Calculated properties

According to r2SCAN meta-GGA, Au$_2$HfZn in P4/mmm, tetragonal has a V/N of 17 A^3/atom.

At the r2SCAN meta-GGA level, CuNi$_6$Zr$_2$ in C2/m, monoclinic shows a V/N of 13 A^3/atom.

At the r2SCAN meta-GGA level, Ba$_3$LiO$_6$Tc in C2/c, monoclinic shows a V/N of 16 A^3/atom.

At the r2SCAN meta-GGA level, CoNi$_2$Zn in Cmmm, orthorhombic shows a V/N of 11 A^3/atom.

According to r2SCAN+rVV10, As$_2$Se$_2$Te in R$\bar{3}$m, rhombohedral has a V/N of 25 A^3/atom.

According to MACE-MPA-0 (machine-learned potential), CdMg$_2$O$_6$Zn$_3$ in P3m1, trigonal (+0.8% equibiaxial strain in (10$\bar{1}$0)) has a V/N of 11 A^3/atom.

At the HSE06 hybrid DFT level, M-yttrium tantalate (under 3 GPa pressure) shows a V/N of 12 A^3/atom. Measurements on YTaO4 (P2/c) at ambient pressure find a volume of 12.22 Å³/atom (diffraction).

According to r2SCAN+U, Ni3B7O13Cl in F-43c has a V/N of 9 A^3/atom. Experimentally, Ni3B7O13Cl (Pca21) has a volume of 9.07 Å³/atom (diffraction).